Calculated properties

Calculations on Hf3TaGa2 (space group Fmm2) with DFT-r2SCAN yield a modulus of the gallium nuclear quadrupole coupling e²Qq/h of 29.0 MHz and a Ga NQR frequency ν_NQR (highest line) of 14.5 MHz.
With r²SCAN+rVV10, we obtain for C20H20CuF6N4P (space group I-4) a per-atom electron population of the occupied C(2p) states of 2.5, a C 2p-band center vs. VBM (occupied states) of -5.76 eV, a per-atom electron population of the occupied P(3p) states of 0.8, a P 3p-band center vs. VBM (occupied states) of -9.29 eV, a per-atom electron population of the occupied F(2p) states of 5.4 and a F 2p-band center vs. VBM (occupied states) of -6.03 eV.
With DFT-r2SCAN, we obtain for Al3CuY3Ge2 (space group P-62m) an elastic stiffness C11 of 139 GPa, an elastic stiffness C12 of 60.4 GPa, an elastic stiffness C13 of 57.9 GPa, an elastic stiffness C33 of 174 GPa and an elastic stiffness C44 of 83.5 GPa.
Calculations on a vacant O site in Ga2SrO4 (space group P21) (on the 2a site, fractional coordinates 0.43, 0.17, 0.26) with r²SCAN with HSE06 band edges (remark: further charges may be stable) yield a transition level ε(+2/0) measured from the VBM of 2.30 eV and a transition level ε(+2/0) measured down from the CBM of 2.51 eV.
Calculations on RaPbSi2O6 (space group Cmcm) (at 300 K) with DFT-r2SCAN yield an ω at 90% κ_ph accumulation (100 nm grains) of 599 cm-1.
Calculations on the (130) surface of CsPrCuTe3 (space group Cmcm) with r²SCAN+rVV10 yield an electron work function of 4.76 eV.
Calculations on HfTiB3 (space group Cmcm) with DFT-r2SCAN yield a calculated SOC-corrected band gap of 0.00 eV.
With DFT-r2SCAN, we obtain for Al3Ni (space group Cmcm) a Ni–Al nearest-neighbor distance of 2.44 Å.
Calculations on Al5Ag38Ta8Sc29 (space group I-42m) with DFT-r2SCAN yield a ρ of 7.63 g/cm^3, an energy relative to competing phases of 55 meV per atom, a cohesion energy of 4.08 eV atom⁻¹ and an electronic density of states at the Fermi level N(E_F) of 0.63 per eV per atom.
With r²SCAN shifted to the HSE06 gap, we obtain for Er2Mo3O10(SeO3)2·H2O (space group P21/m) a refractive index in the long-wavelength limit of 2.08, an ion-clamped dielectric constant of 4.32, a refractive index at a wavelength of 589 nm of 2.15, a long-wavelength birefringence of 0.123, a birefringence value (Δn) at λ = 589 nm of 0.143 and a direct absorption edge (α = 1 μm⁻¹) of 3.48 eV.
With DFT-r2SCAN, we obtain for IrRhNb6 (space group Pm-3) an orbital-resolved DOS at E_F for Nb 4d (eV⁻¹ per Nb atom) of 0.55, an orbital-resolved DOS at E_F for Rh 4d (eV⁻¹ per Rh atom) of 0.46 and an orbital-resolved DOS at E_F for Ir 5d (eV⁻¹ per Ir atom) of 0.27.
With r²SCAN+U shifted to the HSE06 gap, we obtain for RbNiRhF6 (space group P312) a refractive index in the long-wavelength limit of 1.51, an ion-clamped dielectric constant of 2.28, a refractive index at a wavelength of 589 nm of 1.52, a long-wavelength birefringence of 0.033, a birefringence value (Δn) at λ = 589 nm of 0.036 and an Abbe number V_d of 56.
With r²SCAN+rVV10 with HSE06 band edges, we obtain for a SnS2/PtTeS van der Waals heterostructure (remark: this method failed a lab check: barrier for holes) a valence-band offset (bottom layer minus the top layer) of 0.923 eV.
Calculations on Zr6FeSi2 (space group P-62m) with DFT-r2SCAN yield a ρλ product along the least favorable axis of 24.5 ×10⁻¹⁶ Ω m² and a current spin polarization of 18 %.
With SevenNet-l3i5 (machine-learned potential), we obtain for GaPtCa (space group P63/mmc) a minimum optical phonon frequency ω_min at the Γ point (imaginary modes negative) of 43.55 cm-1.
With MACE-MPA-0 (machine-learned potential), we obtain for MoPt2-type Ni2V (+1.6% (010) biaxial strain, out-of-plane dimension fixed) a minimum optical phonon frequency ω_min at the Γ point (imaginary modes negative) of 140.5 cm-1.
With DFT-HSE06, we obtain for the (100) surface of LiBeAs (space group P4/nmm) (ending in half a plane of LiBeAs over LiBeAs, from the bulk band edges) a conduction band minimum below the vacuum level of 2.99 eV.
Calculations on rock-salt ScSe (space group Fm-3m) with DFT-r2SCAN yield an atomic volume of 20.4 Å^3/atom. As measured, it has a volume of 20.09 Å³/atom (diffraction).
Calculations on Pd8V2Sb (space group C2/m) with DFT-r2SCAN yield a DOS at the Fermi level (SOC included) of 0.65 per eV per atom.
Calculations on MoTa2O6 (space group P42/mnm) with DFT-PBEsol yield an enthalpy of formation of -2.47 eV atom⁻¹.
With DFT-r2SCAN, we obtain for Mo3Li2S4 (space group P1) a bulk modulus B of 74 GPa.
With r²SCAN+rVV10, we obtain for Mg3Nb6O11(0001)/AlInN2(100) [wurtzite (11-20)] a work of separation of 1.56 J/m², a shortest interatomic distance across the interface of 1.96 Å and a dipole potential step across the interface of 0.04 eV.
With r²SCAN+rVV10 with HSE06 band edges, we obtain for the BaZrO3(100)/rhombohedral InSe(0001) heterojunction a valence-band offset (film minus the substrate) of -0.84 eV and a conduction-band offset (film minus the substrate) of 2.71 eV.
Calculations on AlB2-type PuB2 (space group P6/mmm) with DFT (LDA) (remark: not the ground state) yield a magnetization M of 1.12 μ_B/atom.
Calculations on ZrO2(001) (baddeleyite type) covered by Pb(111) with r²SCAN+rVV10 (remark: this method failed a lab check: a work of adhesion's change between two substrates) yield a work of separation of 0.46 J/m², a W_ad (capped at 2γ_metal) of 0.46 J/m² and a contact angle of 91 deg.
Calculations on interstitial Li in MgSe2O5 (space group Pbcn) (in the growth that favours it most) with r²SCAN with HSE06 band edges (remark: further charges may be stable) yield a formation energy at the VBM for charge state +1 of -0.67 eV and a formation energy at the VBM for charge state 0 of 2.19 eV.
With r²SCAN+U, we obtain for IrNiSbO6 (space group P42nm) (600 K) a κ_lat (a axis) of 12 W/m·K, a lattice thermal conductivity along [010] of 12 W/m·K and a c-axis phonon thermal conductivity k_ph of 16 W/m·K.
With r²SCAN+rVV10, we obtain for Sr4AsP2 (space group I-42d) a calculated electronic band gap of 0.00 eV.
With r²SCAN + spin-orbit coupling, we obtain for p-type carriers in Al2BaTe4 (space group Cccm) a Seebeck coefficient at 600 K and a carrier concentration of 1e+18 cm⁻³ of 636 μV K⁻¹, a Seebeck coefficient at 600 K and a carrier concentration of 1e+19 cm⁻³ of 438 μV K⁻¹, a Seebeck coefficient at 600 K and a carrier concentration of 1e+20 cm⁻³ of 245 μV K⁻¹ and a Seebeck coefficient at 600 K and a carrier concentration of 1e+21 cm⁻³ of 84 μV K⁻¹.
Calculations on the (112) facet of Pt3MnCa2Ge4 (space group P-4m2) (top layer PtGe, then Ca2MnPtGe2) with DFT-r2SCAN yield an out-of-plane displacement of outer platinum atoms (positive away from the slab centre) of -0.35 Å and an out-of-plane displacement of outer germanium atoms (positive away from the slab centre) of -0.14 Å.
With r²SCAN + spin-orbit coupling, we obtain for p-type carriers in Bi2CaSr2 (space group P-3m1) (remark: The undoped crystal's own electrons and holes change the coefficient by 10 μV/K or more up to 10¹⁸ per cm³ at 600 K and up to 10¹⁹ at 900 K, and the second set's often at heavier doping and lower temperature too. Those values hang on the gap, and on giving electrons and holes the same relaxation time. r2SCAN usually makes a gap too narrow. HSE06 gives these bands a gap of 0.32 eV) a Seebeck coefficient at 300 K and a carrier concentration of 1e+18 cm⁻³ of 381 μV K⁻¹, a Seebeck coefficient at 300 K and a carrier concentration of 1e+19 cm⁻³ of 201 μV K⁻¹, a Seebeck coefficient at 300 K and a carrier concentration of 1e+20 cm⁻³ of 75 μV K⁻¹ and a Seebeck coefficient at 300 K and a carrier concentration of 1e+21 cm⁻³ of 20 μV K⁻¹.
Calculations on ZnAl2V2 (space group P-1) with DFT-r2SCAN (remark: doubtful: the cell and its end members may not have kept one structure) yield a formation energy referenced to the C2/m phases of V2Al3 and V2Zn3 of 32.5 meV per atom.